First-principles data

epsilon-HfH2, +0.8% equibiaxial strain in (001) | DFT (PBEsol) | lattice constant a 3.494 Å | lattice constant c 4.187 Å | density 11.73 g/cm³ | mean distance to the nearest neighbour 2.037 Å | shortest distance from H to its first shell of neighbours 2.037 Å | longest distance from H to its first shell of neighbours 2.093 Å; vs observed: unstrained HfH2 (I4/mmm): a = 3.478, c = 4.361 Å (diffraction); unstrained HfH2 (tetragonal, I4/mmm): density = 11.37 g/cm³ (298 K)
NaCaBO3 (P-62m, #189) | DFT (r2SCAN) | volume 13 Å³ per atom
half-Heusler TiPtSn (F-43m) | PET-OMAD-S (machine-learned potential) | longitudinal speed of sound in a polycrystal 4.579 km/s | transverse speed of sound in a polycrystal 2.309 km/s | elastic Debye temperature 286.8 K
KBiF6 (I4/m) | PBE0 | magnetic moment 0.0 μB per atom
CuAuI2 (I-42d) | r2SCAN+rVV10 | density 7.22 g/cm³ | energy above competing phases 134 meV/atom | cohesive energy 2.72 eV/atom
Ac2CCl2 (R-3m, #166) | r2SCAN+D4 (remark: or more) | hole mass in the heaviest direction 50 mₑ
ScCoC2 (P4/nmm, #129) | DFT (r2SCAN) | density 5.31 g/cm³ | energy above competing phases 9 meV/atom | cohesive energy 6.34 eV/atom | states at Fermi level 0.11 per eV per atom
LuTaC (R3m, #160) | r2SCAN+rVV10 | calculated band gap 0.0 eV